Computed values

ordered Mg$_{0.5}$Cd$_{0.5}$ [Pm$\bar{3}$m] was studied in r2SCAN+rVV10, where its total solar absorptance of a smooth, flat surface equals 14 %, its plasmonic quality factor −ε$_{1}$/ε$_{2}$ at 532 nm equals 2.17, its spectral reflectance at 532 nm equals 86 %, its visible light transmittance of a film 10 nm thick equals 17 %, its reflectance contrast between polarisations at 532 nm equals 0 points and its middle principal plasma frequency normalised by the highest equals 1. Co$_{4}$Ni [P4/mmm] was studied in r²SCAN, where its D$_{calc}$ equals 8.99 g/cc, its energy relative to the most stable decomposition products equals 54 meV per atom, its cohesion energy equals 4.68 eV/atom and its total density of states (TDOS) at E$_{F}$ equals 0.90 per eV per atom. SO4Cl2 [C2] was studied in vdW-DF3-opt2, where its calculated E$_{g}$^dir equals 2.56 eV. Y3TlZnP4 [P-43m] was studied in WC, where its volume per atom equals 29.2 Å³/atom. Within PBE, MgPdF$_{6}$ [R$\bar{3}$] is found to have an E$_{form}$ of -2.12 eV/atom. UVN$_{3}$ [Pnma] was studied in r²SCAN, where its D$_{calc}$ equals 9.99 g/cc, its cohesion energy equals 6.25 eV/atom and its total density of states (TDOS) at E$_{F}$ equals 0.621 per eV per atom. GaBAs$_{2}$ [R3m] (-2.25% equibiaxial strain in (0001), other strain components zero) was studied in LAK, where its strain-induced change in total energy equals 13.71 meV per atom and its half-trace of the in-plane stress tensor (compression negative) equals -5.443 GPa. PtGaSi [F$\bar{4}$3m] was studied in r²SCAN, where its E$_{form}$ equals -0.54 eV/atom. Within r²SCAN, Ca$_{3}$Ni$_{4}$Ga$_{4}$ [I$\bar{4}$3m] is found to have a D$_{calc}$ of 5.35 g/cc, a cohesion energy of 3.80 eV/atom and a total density of states (TDOS) at E$_{F}$ of 0.40 per eV per atom. the Y$_{6}$Th$_{2}$N$_{7}$(100) surface [Fm$\bar{3}$m] was studied in r2SCAN+rVV10, where its surface formation energy equals 1.32 J/m2. SrNi$_{2}$Sb$_{2}$ [I4/mmm] was studied in r2SCAN+rVV10, from the optical spectrum, where its plasma frequency of the Drude term equals 4.70 eV. A 2D sheet of Hg$_{2}$GeO$_{4}$ [Fddd] (1-layer) was studied in PBE+D3(BJ) (remark: doubtful), where its energy of cleavage equals 0.85 J/m2. HfZr3Al2C2 [P3m1] was studied in LDA, where its DOS within ~0.2 eV of E$_{F}$ equals 0.334 states/eV per atom. Within r²SCAN, Au$_{5}$Cd [C2/m] is found to have an energy width of the hyperbolic regime of 0.00 eV, a chroma C* of 29, a CIE L* of 89, a CIELAB a* of 9, a yellowness (b*) of 27 and a lowest plasma energy ħω_p over all polarisations of 8.34 eV. Ca2CrWO6 [P-1] was studied in r2SCAN+U, where its D$_{calc}$ equals 5.98 g/cc and its energy relative to the most stable decomposition products equals 41 meV per atom. Within r2SCAN+U, CaMnP2O7 [P-1] is found to have a D$_{calc}$ of 3.43 g/cc and an energy relative to the most stable decomposition products of -6 meV per atom. Within r2SCAN, of the electrons alone, at long wavelengths, PbO [P4/nmm] is found to have an optical birefringence of 0.112 and a RI of 2.456. In experiments on it, the size of the birefringence is 0.13 (litharge, at 671 nm, ordinary minus extraordinary index, Li light) and the refractive index is 2.665 (litharge). RbZnPO4 [P21] was studied in r²SCAN, where its D$_{calc}$ equals 3.81 g/cc, its energy relative to the most stable decomposition products equals -63 meV per atom and its cohesion energy equals 4.74 eV/atom. Within PBE, La$_{2}$HfN$_{3}$F [P4/nmm] is found to have a D$_{calc}$ of 7.50 g/cc, an energy relative to the most stable decomposition products of -74 meV per atom and a cohesion energy of 6.55 eV/atom. CsAsH2 [Amm2] was studied in r2SCAN+rVV10, where its volume per atom equals 22.9 Å³/atom. BiCdO$_{2}$Cl [P2$_{1}$/m] was studied in HSE06, where its volume per atom equals 19.6 Å³/atom. When it is measured, the volume is 18.65 Å³/atom (293 K, diffraction). Within G0W0@r2SCAN (with r2SCAN's spin-orbit coupling added), CaHgO2 [R-3m] is found to have a calculated min. direct gap (G0W0, incl. SOC) of 4.79 eV and a calculated difference between the direct and fundamental band gaps (G0W0+SOC) of 0.48 eV. Pb$_{4}$O$_{3}$I$_{2}$ [C222] was studied in r2SCAN+rVV10, where its net spin moment equals 0.00 μ_B/atom. Within r²SCAN, Cs$_{2}$Ag$_{3}$ZrF$_{12}$ [R$\bar{3}$m] is found to have a D$_{calc}$ of 4.34 g/cc, an energy relative to the most stable decomposition products of 36 meV per atom and a cohesion energy of 3.93 eV/atom. RuPo$_{2}$ [P$\bar{3}$1m] was studied in r2SCAN+rVV10, where its G equals 59 GPa and its elastic modulus equals 148 GPa. Within r²SCAN, Nb$_{2}$Al [I4/mmm] is found to have a calculated electronic band gap of 0.00 eV. In the lab, Nb2Al (phase not stated) shows a band gap of 0 eV (metallic, no gap). Within a test of r2SCAN+U's magnetic order (no splitting calculated), Ca$_{2}$CrVO$_{6}$ [P2$_{1}$] is found to have a mean AM spin splitting at the HSE06 level of 0.000 eV. Li$_{2}$CdGeO$_{4}$ [Pmn2$_{1}$] was studied in r²SCAN, where its volume per atom equals 11.6 Å³/atom. Experimentally, it has a volume of 11.65 Å³/atom (diffraction). Within HSE06, TlSbF$_{6}$ [R$\bar{3}$] is found to have a calculated electronic band gap of 5.69 eV. Within LDA+SOC, half-Heusler ScNiSb (remark: doubtful: the gap is so narrow that the bands may be inverted) is found to have a direction-averaged hole mass m$_{h}$ (harmonic mean) of 0.377 mₑ. MnBr$_{2}$ [C2/m] was studied in r2SCAN+U+rVV10, where its E$_{form}$ equals -1.23 eV/atom. Measurements on MnBr2 (hexagonal, P-3m1) find a formation enthalpy of -384.9 kJ/mol (298 K). Ba2CaBr6 [Fm-3m] was studied in PBE, where its net spin moment equals 0.00 μ_B/atom.